Simulation summary

Crystal; Symmetry; System; Theory; Result; expt.
Cs3MgH5; No. 140; -; r2SCAN meta-GGA; "phonon entropy at 50 K 63.0 J/(mol K); phonon entropy at 100 K 122.4 J/(mol K); phonon entropy at 200 K 201.6 J/(mol K); phonon entropy at 298 K 259.2 J/(mol K); phonon entropy at 600 K 384.3 J/(mol K); phonon entropy at 1000 K 488.7 J/(mol K)"; -
K2Ni3S4; Fddd; -; r2SCAN meta-GGA; "heat capacity Cv at 50 K 57.6 J/(mol K); heat capacity Cv at 100 K 120.6 J/(mol K); heat capacity Cv at 200 K 182.7 J/(mol K); heat capacity Cv at 298 K 203.4 J/(mol K); heat capacity Cv at 600 K 218.7 J/(mol K); heat capacity Cv at 1000 K 222.3 J/(mol K)"; -
delafossite AgAlO2; R-3m; -; PET-OMAD-S (machine-learned potential); "mean linear thermal expansivity at 300 K 7.531 10⁻⁶/K; Grüneisen parameter at 300 K 1.307; isobaric heat capacity Cp at T = 300 K 74.72 J/(mol K); S at 298.15 K 72.20 J/(mol K)"; -
V2NiAl2B2; No. 65; -3% biaxial strain in the (001) plane, other dimensions held; PBEsol+DMFT; Sommerfeld constant 10.262 mJ/(mol K²); -
mercury polonide (HgPo); No. 225; -; r2SCAN+rVV10; "energy above the ground-state hull 56 meV atom⁻¹; E_coh 1.58 eV/atom; D(EF) 0.60 per eV per atom; unenhanced Sommerfeld coefficient γ 2.82 mJ/(mol K²); volumetric mass density 11.41 g/cc; ΔEf with SOC -0.031 eV/atom"; density = 11.1 g/cm³ (halite type)
Ti2Co; I4/mmm; at 8 GPa; PBEsol+DMFT; Sommerfeld constant 8.772 mJ/(mol K²); Ti2Co (Fd-3m): Sommerfeld coefficient = 5.85 mJ/(mol K²) (by heat capacity, on a single crystal)
Fe6PtNi; No. 225; +1.5% biaxial strain in the (110) plane; PBEsol+DMFT; Sommerfeld constant 163.28 mJ/(mol K²); -
NiPtSi2; No. 31; -; PBEsol+DMFT; Sommerfeld constant 2.688 mJ/(mol K²); -
Cu3Ru3Ir2; P-6m2; 1 + 1 superlattice; PBEsol+DMFT; Sommerfeld constant 25.016 mJ/(mol K²); -
cubic barium difluoride (BaF2); -; started as fluorite; r2SCAN meta-GGA; "lowest zone-centre optic mode frequency (negative when imaginary) 187.1 cm⁻¹; mean linear thermal expansivity at 300 K 16.86 10⁻⁶/K; Grüneisen parameter at 300 K 1.608; isobaric heat capacity Cp at T = 300 K 71.31 J/(mol K); S at 298.15 K 94.77 J/(mol K)"; Grüneisen parameter = 1.8 (298 K), heat capacity = 71.21 J/(mol K) (fluorite, 298 K), standard entropy = 96.4 J/(mol K) (298 K)
TbMn2Si2; No. 139; -; r2SCAN meta-GGA; "heat capacity Cv at 50 K 23.5 J/(mol K); heat capacity Cv at 100 K 62.0 J/(mol K); heat capacity Cv at 200 K 99.5 J/(mol K); heat capacity Cv at 298 K 112.0 J/(mol K); heat capacity Cv at 600 K 121.5 J/(mol K); heat capacity Cv at 1000 K 123.5 J/(mol K)"; -
Ba2TaNbO6; Fm-3m; -; DFT (PBEsol); "mean linear thermal expansivity at 300 K 6.468 10⁻⁶/K; Grüneisen parameter at 300 K 1.474; isobaric heat capacity Cp at T = 300 K 206.1 J/(mol K); S at 298.15 K 226.2 J/(mol K)"; -
La2RhGa; P21/m; -; r2SCAN meta-GGA; "energy above the ground-state hull 39 meV atom⁻¹; E_coh 4.75 eV/atom; D(EF) 0.74 per eV per atom; unenhanced Sommerfeld coefficient γ 6.96 mJ/(mol K²); volumetric mass density 7.13 g/cc"; -
B19 TiPt(1 1 0) slab; -; 4.7 Å film; PBEsol+DMFT; Sommerfeld constant 6.314 mJ/(mol K²); -
strontium hafnium oxide (SrHfO3); No. 62; -; r2SCAN meta-GGA; "phonon entropy at 50 K 9.0 J/(mol K); phonon entropy at 100 K 34.0 J/(mol K); phonon entropy at 200 K 82.0 J/(mol K); phonon entropy at 298 K 119.5 J/(mol K); phonon entropy at 600 K 197.5 J/(mol K); phonon entropy at 1000 K 259.0 J/(mol K)"; standard entropy = 113 J/(mol K) (298 K)
Hf2ZrGeO8; No. 121; -; r2SCAN, harmonic; "band-edge frequency ratio f_upper/f_lower of the first phononic bandgap calculated with r2SCAN (1 if no gap exists) 1; zero-point energy EZP from r2SCAN phonons 72.2 meV atom⁻¹; lattice vibrational entropy (r2SCAN, T = 298 K) 218 J/(mol K)"; -
V4N; No. 221; +0.5% biaxial strain in the (110) plane; PBEsol+DMFT; Sommerfeld constant 21.940 mJ/(mol K²); -
BaGeV2O8; No. 147; -; r2SCAN meta-GGA; "phonon entropy at 50 K 23 J/(mol K); phonon entropy at 100 K 70 J/(mol K); phonon entropy at 200 K 164 J/(mol K); phonon entropy at 298 K 242 J/(mol K); phonon entropy at 600 K 415 J/(mol K); phonon entropy at 1000 K 558 J/(mol K)"; -
orthorhombic iron tetraboride; -; double counting: fixed, bands: r2scan, kelvin: 600; r2SCAN+DMFT at 600 K with a fixed double counting, paramagnetic; "energy gap from paramagnetic DMFT 0.0 eV; DMFT mass enhancement 1/Z 1.20; DMFT electronic specific heat coefficient per formula unit 4.3 mJ/(mol K²); DMFT persistent local moment 0.20 Bohr magnetons; maximum root-mean-square z component of the instantaneous local moment in DMFT 1.57 Bohr magnetons"; FeB4 (Pnnm): band gap = 0 eV (a metal, no gap), Sommerfeld coefficient = 10.2 mJ/(mol K²) (from the specific heat)
VRuFe4; No. 216; on the lattice of TaRuFe4; PBEsol+DMFT; Sommerfeld constant 129.90 mJ/(mol K²); -
SrIrCoSi2; I-4m2; (100) surface, 4.0 Å film; PBEsol+DMFT; Sommerfeld constant 17.365 mJ/(mol K²); -
Gd5Pt2In4; No. 55; -; r2SCAN meta-GGA; "energy above the ground-state hull 0.0 meV atom⁻¹; E_coh 4.63 eV/atom; D(EF) 0.51 per eV per atom; unenhanced Sommerfeld coefficient γ 13.3 mJ/(mol K²); volumetric mass density 9.93 g/cc; ΔEf with SOC -0.890 eV/atom"; -
WMoB2; No. 38; -; r2SCAN meta-GGA; "energy above the ground-state hull 13 meV atom⁻¹; E_coh 6.94 eV/atom; D(EF) 0.40 per eV per atom; unenhanced Sommerfeld coefficient γ 3.80 mJ/(mol K²); volumetric mass density 12.13 g/cc; ΔEf with SOC -0.432 eV/atom"; -
YFeSi(1 0 0) slab; No. 129; 10.0 Å film; PBEsol+DMFT; Sommerfeld constant 21.645 mJ/(mol K²); -
AcRhPbO; No. 129; -; r2SCAN meta-GGA; "energy above the ground-state hull 0.0 meV atom⁻¹; E_coh 5.44 eV/atom; D(EF) 0.15 per eV per atom; unenhanced Sommerfeld coefficient γ 1.36 mJ/(mol K²); volumetric mass density 10.3 g/cc; ΔEf with SOC -1.789 eV/atom"; -
lithium permanganate (LiMnO4); No. 63; -; r2SCAN meta-GGA; "heat capacity Cv at 50 K 21.0 J/(mol K); heat capacity Cv at 100 K 49.2 J/(mol K); heat capacity Cv at 200 K 87.0 J/(mol K); heat capacity Cv at 298 K 106.8 J/(mol K); heat capacity Cv at 600 K 133.2 J/(mol K); heat capacity Cv at 1000 K 142.8 J/(mol K)"; -
Ag3O; P-31m; -; r2SCAN meta-GGA; "mass density at 300 K 9.10 g/cc; static bulk modulus 111 GPa; 0 K bulk modulus 108 GPa; 300 K bulk modulus 102 GPa; constant-pressure heat capacity at 300 K 96.8 J/(mol K); specific heat (300 K) 0.286 J/g·K"; -
Li3Cr2PaSe6; No. 12; -; r2SCAN meta-GGA; "energy above the ground-state hull 18 meV atom⁻¹; E_coh 4.03 eV/atom; D(EF) 0.27 per eV per atom; unenhanced Sommerfeld coefficient γ 7.7 mJ/(mol K²); volumetric mass density 5.59 g/cc; ΔEf with SOC -1.264 eV/atom"; -
TlCu(CO3)(OH); No. 176; -; r2SCAN+rVV10; "heat capacity Cv at 50 K 40.8 J/(mol K); heat capacity Cv at 100 K 72.0 J/(mol K); heat capacity Cv at 200 K 107.2 J/(mol K); heat capacity Cv at 298 K 129.6 J/(mol K); heat capacity Cv at 600 K 164.8 J/(mol K); heat capacity Cv at 1000 K 180.8 J/(mol K)"; -
Ca3Pd2Sb3; No. 63; -; r2SCAN meta-GGA; "energy above the ground-state hull 15 meV atom⁻¹; E_coh 3.78 eV/atom; D(EF) 0.26 per eV per atom; unenhanced Sommerfeld coefficient γ 4.88 mJ/(mol K²); volumetric mass density 5.91 g/cc; ΔEf with SOC -1.017 eV/atom"; -
HfPd4Pt3; No. 71; -; r2SCAN meta-GGA; "energy above the ground-state hull 0.0 meV atom⁻¹; E_coh 5.56 eV/atom; D(EF) 0.68 per eV per atom; unenhanced Sommerfeld coefficient γ 12.72 mJ/(mol K²); volumetric mass density 15.88 g/cc; ΔEf with SOC -0.569 eV/atom"; -
Cr3Co13; No. 38; -; PBEsol+DMFT; Sommerfeld constant 122.14 mJ/(mol K²); -